Computed values

Crystal & Space group & Case & measured & Functional & Remark & V/N [Å³ per atom] \\
\hline
RbLiBeF4 & P63 & - & - & DFT (r2SCAN) & - & 14.3 \\
AlCu & Pmmn & - & AlCu (C2/m): volume = 14.03 Å³/atom (diffraction) & EAM (force field) & doubtful: it relaxed to a cell whose proportions differ from the given one's by over 8% & 14.5 \\
Sn5CdO6 & Pmm2 & - & - & PBE+D3(BJ) & - & 17.1 \\
w-BN & - & (11-20)-plane biaxial strain: +0.8% & unstrained BN (F-43m): volume = 5.91 Å³/atom (diffraction) & PET-OMat-S (machine-learned potential) & - & 6.0 \\
Co$_{7}$Ga$_{6}$Ge$_{2}$ & R-3m & - & - & DFT (r2SCAN) & - & 12.2 \\
rock-salt BaS & - & (001)-plane biaxial strain: +1% & unstrained BaS (Fm-3m): volume = 32.58 Å³/atom (diffraction) & DFT-PBEsol & - & 32.4 \\
Ta3TiC4 & Pm-3m & - & - & PET-MAD-S 1.6 (machine-learned potential) & - & 10.9 \\
Ti$_{2}$S$_{2}$F & I4/mmm & - & - & DFT-PBE & - & 15.3 \\
ScNb$_{2}$C$_{2}$P & P6$_{3}$/mmc & - & - & DFT (r2SCAN) & - & 13.2 \\
CaWO$_{4}$ & I4$_{1}$/amd & - & CaWO4 (I41/a): volume = 13.03 Å³/atom (diffraction) & PET-OMAD-S (machine-learned potential) & - & 14.9 \\
Y$_{2}$PI$_{2}$ & P-3m1 & - & - & vdW-DF3-opt2 & - & 30.1 \\
KAc$_{3}$SnS$_{7}$ & P6$_{3}$ & - & - & r²SCANh & - & 26.5 \\
B4 MgS & - & wurtzite input cell & MgS (Fm-3m): volume = 17.61 Å³/atom (diffraction) & PET-OMAD-S (machine-learned potential) & - & 22.5 \\
WMoIrPt & Pmm2 & - & - & DFT-PBE & - & 15.2 \\
NaCl-type CaSe & - & P = 3 GPa & - & MACE-MPA-0 (machine-learned potential) & - & 25.3 \\
Cu$_{2}$GeTe$_{3}$ & Cc & - & - & DFT (r2SCAN) & - & 26.8 \\